According to DFT-PBEsol, HfSiC2 (R3m) (remark: doubtful) has a hole effective mass (harmonic mean over directions) of 1.255 m_0.
According to vdW-DF-C09, HgZn2Te3 (I-4m2, no. 119) has a hole effective mass (harmonic mean over directions) of 0.091 m_0.
According to DFT-PBEsol, Ba4S3O (Pm-3m, no. 221) has a hole effective mass (harmonic mean over directions) of 1.201 m_0, a shear modulus (VRH average) of 27.93 GPa, a Young's modulus (Voigt–Reuss–Hill average) of 70.64 GPa, a maximum phonon frequency at Γ (simulation cell) of 193.1 cm⁻¹, a VRH Poisson's ratio of 0.265 and a longitudinal sound speed in the polycrystalline material of 4.329 km s⁻¹.
According to AM05, ScAl2GaN4 (R-3m, no. 166) has a hole effective mass (harmonic mean over directions) of 0.679 m_0.
According to DFT-PBEsol, NaNGeO (R3m, no. 160) has a hole effective mass (harmonic mean over directions) of 1.312 m_0.
At the r2SCAN+D3(BJ) level, Li3AgBr4 (Pm-3m, no. 221) (remark: doubtful) shows a hole effective mass (harmonic mean over directions) of 0.485 m_0.
In experiments on ZnSe (F-43m), the hole mass is 0.6 m_e (zincblende), the shear modulus is 29 GPa (polycrystal, 298 K), the Young's modulus is 71 GPa (298 K, Irtran 4), the C11 is 82.6 GPa (298 K) and the C12 is 48.8 GPa (cubic ZnS structure). At the DFT-PBEsol level, zinc blende ZnSe (F-43m, no. 216) shows a hole effective mass (harmonic mean over directions) of 0.217 m_0, a shear modulus (VRH average) of 28.81 GPa, a Young's modulus (Voigt–Reuss–Hill average) of 75.36 GPa, a single-crystal elastic constant C11 of 89.29 GPa and a single-crystal elastic constant C12 of 53.43 GPa.
At the DFT-r2SCAN level, Ga2AlP3 (P3m1) shows a hole effective mass (harmonic mean over directions) of 0.262 m_0.
At the MS2 level, Tl2CdSnTe4 (I-42m) shows a hole effective mass (harmonic mean over directions) of 0.437 m_0.
At the DFT-PBEsol level, delafossite CuGaO2 (R-3m) (+3.6% uniaxial strain along [0001], other dimensions held) (remark: doubtful) shows a hole effective mass (harmonic mean over directions) of 1.069 m_0.
At the DFT-PBEsol level, Ga2AlAs3 (I-4m2, no. 119) ([100] axis strained by +2.25%, remaining dimensions unchanged) shows a hole effective mass (harmonic mean over directions) of 0.109 m_0, an E_strained − E_unstrained of 4.585 meV/atom and a uniaxial stress (+ tensile, − compressive) of 2.836 GPa.
At the DFT-PBEsol level, Cd2HgS3 (P3m1, no. 156) ((0001) in-plane biaxial strain of -1%) shows a hole effective mass (harmonic mean over directions) of 0.149 m_0, an E_strained − E_unstrained of 1.697 meV/atom and a mean in-plane normal stress in the tension-positive convention of -0.992 GPa.
In the lab, GaP (F-43m) shows a hole mass of 0.67 m_e (300 K). At the LDA (VWN) level, zinc blende gallium(III) phosphide shows a hole effective mass (harmonic mean over directions) of 0.197 m_0.
At the DFT-PBE level, w-boron nitride (at a pressure of 10 GPa) shows a hole effective mass (harmonic mean over directions) of 0.696 m_0.
According to DFT-PBEsol, KTO (Pm-3m, no. 221) ((001) in-plane biaxial strain of -3.6%) (remark: doubtful) has a hole effective mass (harmonic mean over directions) of 1.391 m_0.
According to DFT (LDA), β-sodium azide has a hole effective mass (harmonic mean over directions) of 2.010 m_0, a single-crystal elastic constant C11 of 42.56 GPa, a single-crystal elastic constant C12 of 18.95 GPa, a single-crystal elastic constant C13 of 28.92 GPa and a single-crystal elastic constant C33 of 121.9 GPa.
At the DFT-PBEsol level, Ge3Si3N8 (R3, no. 146) (+1.5% [0001] uniaxial strain) (remark: doubtful) shows a hole effective mass (harmonic mean over directions) of 1.311 m_0.
According to DFT-PBEsol, MgGeAsP (I2_12_12_1, no. 24) ((1+1) SL) has a hole effective mass (harmonic mean over directions) of 0.204 m_0.
According to DFT-PBE, CSiO4 (F-43m) (remark: doubtful) has a hole effective mass (harmonic mean over directions) of 1.456 m_0.
According to DFT-PBEsol, barium antimonate (P-31m, no. 162) (remark: doubtful) has a hole effective mass (harmonic mean over directions) of 2.441 m_0.
At the DFT (LDA) level, HfSSe (C2/m, no. 12) shows a hole effective mass (harmonic mean over directions) of 0.238 m_0.
According to DFT-PBE, In4Ga3AlN8 (Pm, no. 6) (sheared by +4.5% between the [001] and [010] axes) has a hole effective mass (harmonic mean over directions) of 0.188 m_0, an E_strained − E_unstrained of 5.293 meV/atom and a stress in shear of 2.747 GPa.
At the DFT-r2SCAN level, wurtzite beryllia (P6_3mc, no. 186) shows a hole effective mass (harmonic mean over directions) of 1.042 m_0.
According to GFN1-xTB (tight binding), GeC5 (P3m1) (+2.4% biaxial strain in the (0001) plane) has a hole effective mass (harmonic mean over directions) of 0.701 m_0, an E_strained − E_unstrained of 18.99 meV/atom and a mean in-plane normal stress in the tension-positive convention of 15.99 GPa.
According to DFT-PBE, a sheet of Sb2SeTe2 (+3% uniaxial strain along the shortest lattice vector) has a hole effective mass (harmonic mean over directions) of 0.401 m_0, an E_strained − E_unstrained of 5.054 meV/atom and a 2D uniaxial stress σ (positive in tension) of 1.736 N/m.
According to PBE+D3(BJ), cubic boron arsenide (F-43m, no. 216) (+3% [111] uniaxial strain) has a hole effective mass (harmonic mean over directions) of 0.241 m_0, an E_strained − E_unstrained of 12.13 meV/atom and a uniaxial stress (+ tensile, − compressive) of 9.388 GPa.
According to DFT (LDA), InBN2 (P3m1, no. 156) has a hole effective mass (harmonic mean over directions) of 0.368 m_0.
Experimentally, unstrained SiC (3C, F-43m) has a hole mass of 0.45 m_e. According to DFT (LDA), 3C-silicon carbide (-3% [001] uniaxial strain) has a hole effective mass (harmonic mean over directions) of 0.505 m_0, an E_strained − E_unstrained of 9.151 meV/atom and a uniaxial stress (+ tensile, − compressive) of -9.365 GPa.
As measured, CdGa2S4 (I-4) has a hole mass of 0.59 m_e (single crystal, 10 K, analysis of measured exciton spectra). At the DFT-r2SCAN level, defect chalcopyrite cadmium thiogallate (I-4, no. 82) shows a hole effective mass (harmonic mean over directions) of 0.521 m_0.
According to r2SCAN+rVV10, La2Mn2O7 (Fd-3m, no. 227) has a hole effective mass (harmonic mean over directions) of 2.205 m_0 and a max. atomic spin moment ms of 2.603 μ_B.
At the DFT-PBE level, CaMg2As2 (P-3m1, no. 164) shows a hole effective mass (harmonic mean over directions) of 0.237 m_0.
At the DFT-r2SCAN level, In3AlO6 (R3, no. 146) ((11-20) in-plane biaxial strain of +1%) (remark: doubtful) shows a hole effective mass (harmonic mean over directions) of 2.459 m_0.